Simulation summary

trigonal Hf₃ZrAs₄ [P3m1, #156]; DFT-r2SCAN; average volume of hafnium atoms by Bader partitioning 14.2 Å^3; average volume of zirconium atoms by Bader partitioning 14.5 Å^3; average volume of arsenic atoms by Bader partitioning 25.6 Å^3
rhombohedral CsYTe₃O₈ [R3̄, #148]; DFT-r2SCAN; lattice parameter a 7.336 Å; cell length c 29.126 Å [measured: a = 7.377, c = 28.933 Å (298 K, diffraction)]
Fe5Pt4Au [P4/mmm]; DFT-r2SCAN; magnetic moment per atom 1.74 μB per atom
YRh2Zn2 [P4/mbm]; DFT-r2SCAN; formation energy per atom -0.57 eV per atom
orthorhombic Ni₂Ir [Cmcm, #63]; DFT-r2SCAN; Ir magnetic moment 0.57 μB
SrCoMoN3 [Cc]; r2SCAN+rVV10; formation energy per atom -0.63 eV per atom
triclinic MoRh₄Pt₂ [P1, #1]; DFT-r2SCAN; Mo-4d N(EF) per eV per Mo atom 0.68; Rh-4d N(EF) per eV per Rh atom 0.93; Pt-5d N(EF) per eV per Pt atom 0.55
TiSn₄S₅Se₅, neutral vacancy on the Se sublattice (site 1 of 5) in a sheet, 30-atom cell, from the pure elements; DFT-PBEsol (remark: doubtful: it relaxed to a cell whose proportions differ from the given one's by over 8%); defect formation energy 1.16 eV
tetragonal PtTi₉O₂₀ [I4̄, #82]; DFT-r2SCAN; shear modulus G 62 GPa; Young's modulus (Y) 169 GPa
NaCuZr2F11 [P-1], (011) surface, ending in half a plane of F over 2 F, from the bulk band edges; DFT-HSE06; surface EA 4.80 eV
monoclinic Y₄Hf₃ZrP₄ [C2/m, #12]; DFT-PBEsol; elastic-constant Debye temperature TD 350.3 K
NdSe(100)/Cr₃C₂(101) interface; r2SCAN+rVV10; ideal work of separation 2.51 J m⁻²; shortest nearest-neighbour distance across the interface 2.36 Å; work function difference (film minus the substrate) -1.93 eV
amorphous Zr75Hf19Al6 oxide; DFT-r2SCAN (remark: a learned potential made the glass); ε(0) 23.934
NbRh4Pt4 [I4/mmm]; DFT-r2SCAN; bulk elastic modulus 275 GPa
tetragonal CaScSb₂ [I4/mmm, #139], +3.6% biaxial strain in the (001) plane; DFT (LDA); volume per atom 27.6 Å3/atom
monoclinic Be₂F₃I [Cm, #8], +0.5% uniaxial strain along [010]; HSE06+D3; distance from Be to its farthest first-shell neighbor 1.569 Å; average strain perpendicular to the loading direction -0.115 %
Al₀.₇₁Hf₀.₂₉O₁.₅₀₁N₀.₀₉₆ glass; r2SCAN with HSE06's shift (remark: a learned potential made the glass); calculated Eg (Tauc) 5.397 eV; refractive index (633 nm) 1.857
LaPt2B2C [I4/mmm]; DFT-r2SCAN; lanthanum electric field gradient (Vzz) 4.60 ×10²¹ V/m²; lanthanum electric field gradient (EFG) asymmetry parameter 0.00; La quadrupolar coupling constant CQ (absolute value) 22.9 MHz; highest pure quadrupole resonance frequency of lanthanum 4.91 MHz; boron electric field gradient (EFG) asymmetry parameter 0.00
triclinic C₁₄H₁₁N₅ [P1̄, #2]; r2SCAN+rVV10 shifted to the HSE06 gap; photon energy at which the direct absorption coefficient reaches 1 μm⁻¹ 3.75 eV; calculated absorption onset relative to the band gap 0.06 eV; photon energy at which the direct absorption coefficient reaches 10 μm⁻¹ 3.75 eV; α_direct at λ = 589 nm 0.00 per μm; theoretical maximum power conversion efficiency of a 0.5 μm thick solar cell from direct absorption 0.4 %
Sr2GeO4 [Ama2]; DFT-r2SCAN; first-order pressure coefficient of the electronic gap 37.8 meV/GPa; calculated band gap volume deformation potential -2.84 eV; calculated rate of change of the minimum vertical gap with the natural logarithm of volume -2.84 eV; bulk modulus 75.3 GPa
orthorhombic NaY(BH₄)₄ [C222₁, #20]; DFT-r2SCAN; n-type DOS effective mass 2.4 mₑ; Nc at 300 K 9.5e+19 cm⁻³; energy offset of the second conduction band from the first 0.00 eV; effective mass (holes) 6.1 mₑ; density of states effective mass of holes 14 mₑ; valence band effective density of states Nv at 300 K 1.3e+21 cm⁻³
BiAuO3 [Pnma]; r2SCAN+rVV10; rms vibrational amplitude of Bi in the a direction at 298 K 0.094 Å; r.m.s. amplitude of vibration of bismuth parallel to the b axis at 298 K 0.079 Å; rms vibrational amplitude of bismuth in the c direction at 298 K 0.082 Å; rms vibrational amplitude of Au in the a direction at 298 K 0.090 Å; r.m.s. amplitude of vibration of gold parallel to the b axis at 298 K 0.068 Å; rms vibrational amplitude of gold in the c direction at 298 K 0.075 Å
monoclinic MnIrBr₆ [C2/m, #12]; time-dependent r2SCAN; main EELS peak energy (TDDFT) 20.8 eV
tetragonal Hf₃Au₅ [P4/mmm, #123]; DFT-r2SCAN; Hf 5d orbital occupancy per atom 3.1; normalized first moment of the occupied Hf 5d projected density of states about EF -3.17 eV; Au 5d orbital occupancy per atom 9.5; normalized first moment of the occupied Au 5d projected density of states about EF -5.62 eV
Ga3Al on amorphous HfO2; DFT-r2SCAN (remark: a learned potential made the glass); separated-electrode WF 4.171 eV; unrelaxed work of separation 1.572 J m⁻²
tetragonal MnGa₂ [P4/mmm, #123]; DFT-r2SCAN; magnetic moment per atom 0.00 μB per atom
cubic BaSrTiRuO₆ [F4̄3m, #216], +4.5% uniaxial strain along [111]; r2SCAN+D3(BJ); magnetic moment per atom 0.20 μB per atom
monoclinic Ni₃Mo₂O₈(TeO₃) [C2/m, #12], (111̄) facet, top layer O, then NiO, O and NiO₂, from the bulk band edges; DFT-HSE06; surface EA 3.72 eV
Sr₂Ni₃, (110) thin film, about 9 Å thick; DFT-r2SCAN; electronic DOS in a window of about ±0.2 eV centered on the Fermi energy 0.906 states/eV per atom
PbZr(BO3)2 [R-3c]; DFT-r2SCAN; B 2p orbital occupancy per atom 1.0; occupied B 2p band centre relative to the VBM -4.69 eV; O 2p orbital occupancy per atom 4.9; occupied O 2p band centre relative to the VBM -3.02 eV
tetragonal Zr₄IrAg [P4/mmm, #123]; DFT-r2SCAN; elastic constant C11 175 GPa; elastic constant C12 116 GPa; elastic constant C13 103 GPa; elastic constant C33 158 GPa; elastic constant C44 69.6 GPa; elastic constant C66 47.8 GPa
tetragonal Bi₅O₅ICl₄ [P4/ncc, #130]; r2SCAN+rVV10; density 7.15 g cm⁻³; formation energy with respect to competing phases 26 meV/atom; atomisation energy per atom 3.64 eV per atom